TiSeTe [No. 216] was studied in PET-OMAD-S (machine-learned potential), where its lowest optical phonon at the zone centre (negative if imaginary) equals 81.04 cm⁻¹, its mean linear thermal expansion coefficient at 300 K equals 17.80 10⁻⁶/K, its mean Grüneisen parameter at 300 K equals 1.463, its heat capacity at constant pressure at 300 K equals 73.14 J/(mol K) and its entropy at 298.15 K equals 114.09 J/(mol K).
Within PBEsol, CaO2 [No. 71] is found to have a lowest optical phonon at the zone centre (negative if imaginary) of 222.8 cm⁻¹, a mean linear thermal expansion coefficient at 300 K of 13.04 10⁻⁶/K, a mean Grüneisen parameter at 300 K of 1.448, a heat capacity at constant pressure at 300 K of 61.65 J/(mol K) and an entropy at 298.15 K of 62.52 J/(mol K).
Within PET-OMAD-S (machine-learned potential), Nb2CrRu [No. 225] is found to have a lowest optical phonon at the zone centre (negative if imaginary) of 191.7 cm⁻¹, a mean linear thermal expansion coefficient at 300 K of 6.918 10⁻⁶/K, a mean Grüneisen parameter at 300 K of 1.759, a heat capacity at constant pressure at 300 K of 93.76 J/(mol K) and an entropy at 298.15 K of 116.04 J/(mol K).
Within PET-OMAD-S (machine-learned potential), LiCu2Si [Fm-3m] (at 15 GPa) is found to have a lowest optical phonon at the zone centre (negative if imaginary) of 175.4 cm⁻¹, a mean linear thermal expansion coefficient at 300 K of 12.08 10⁻⁶/K, a mean Grüneisen parameter at 300 K of 1.898, a heat capacity at constant pressure at 300 K of 84.68 J/(mol K) and an entropy at 298.15 K of 93.00 J/(mol K).
Ga2AlP2N [No. 8] was studied in r²SCAN, where its lowest optical phonon at the zone centre (negative if imaginary) equals 122.8 cm⁻¹, its mean linear thermal expansion coefficient at 300 K equals 4.995 10⁻⁶/K, its mean Grüneisen parameter at 300 K equals 0.826, its heat capacity at constant pressure at 300 K equals 121.44 J/(mol K) and its entropy at 298.15 K equals 127.86 J/(mol K).
Within PBEsol, HfZn3 [No. 221] is found to have a lowest optical phonon at the zone centre (negative if imaginary) of 112.2 cm⁻¹, a mean linear thermal expansion coefficient at 300 K of 12.90 10⁻⁶/K, a mean Grüneisen parameter at 300 K of 1.744, a heat capacity at constant pressure at 300 K of 99.76 J/(mol K) and an entropy at 298.15 K of 154.28 J/(mol K).
Within PBEsol, SnSi4C5 [No. 119] is found to have a lowest optical phonon at the zone centre (negative if imaginary) of 139.6 cm⁻¹, a mean linear thermal expansion coefficient at 300 K of 2.515 10⁻⁶/K, a mean Grüneisen parameter at 300 K of 0.699, a heat capacity at constant pressure at 300 K of 148.5 J/(mol K) and an entropy at 298.15 K of 115.1 J/(mol K).
Within PET-OMAD-S (machine-learned potential), InAlN2 [No. 25] is found to have a lowest optical phonon at the zone centre (negative if imaginary) of 76.68 cm⁻¹, a mean linear thermal expansion coefficient at 300 K of 3.011 10⁻⁶/K, a mean Grüneisen parameter at 300 K of 0.638, a heat capacity at constant pressure at 300 K of 71.04 J/(mol K) and an entropy at 298.15 K of 70.32 J/(mol K).
Ga3PAs2 [No. 44] was studied in PET-OMAD-S (machine-learned potential), where its lowest optical phonon at the zone centre (negative if imaginary) equals 71.31 cm⁻¹, its mean linear thermal expansion coefficient at 300 K equals 5.354 10⁻⁶/K, its mean Grüneisen parameter at 300 K equals 0.635, its heat capacity at constant pressure at 300 K equals 137.76 J/(mol K) and its entropy at 298.15 K equals 189.90 J/(mol K).
Ca5S4Se [I4/mmm] was studied in r²SCAN, where its lowest optical phonon at the zone centre (negative if imaginary) equals 67.97 cm⁻¹, its mean linear thermal expansion coefficient at 300 K equals 12.97 10⁻⁶/K, its mean Grüneisen parameter at 300 K equals 1.427, its heat capacity at constant pressure at 300 K equals 235.4 J/(mol K) and its entropy at 298.15 K equals 298.0 J/(mol K).
tetragonal GeP [No. 107] was studied in PET-OMAD-S (machine-learned potential), where its lowest optical phonon at the zone centre (negative if imaginary) equals 235.1 cm⁻¹, its mean linear thermal expansion coefficient at 300 K equals 14.85 10⁻⁶/K, its thermal expansion coefficient across the c axis at 300 K equals 17.05 10⁻⁶/K, its thermal expansion coefficient along the c axis at 300 K equals 10.44 10⁻⁶/K, its mean Grüneisen parameter at 300 K equals 1.573 and its heat capacity at constant pressure at 300 K equals 46.78 J/(mol K). As measured, GeP (C2/m) has a heat capacity of 44.36 J/(mol K) (298.15 K, low-temperature calorimetry).
Within PBEsol, chalcopyrite CuGaSe2 (0.5 GPa) is found to have a lowest optical phonon at the zone centre (negative if imaginary) of 63.15 cm⁻¹, a mean linear thermal expansion coefficient at 300 K of 7.310 10⁻⁶/K, a mean Grüneisen parameter at 300 K of 0.876, a heat capacity at constant pressure at 300 K of 94.84 J/(mol K) and an entropy at 298.15 K of 144.28 J/(mol K). In the lab, CuGaSe2 (I-42d) at ambient pressure shows a linear thermal expansion coefficient of 5.2 10⁻⁶/K (along c, 295 K).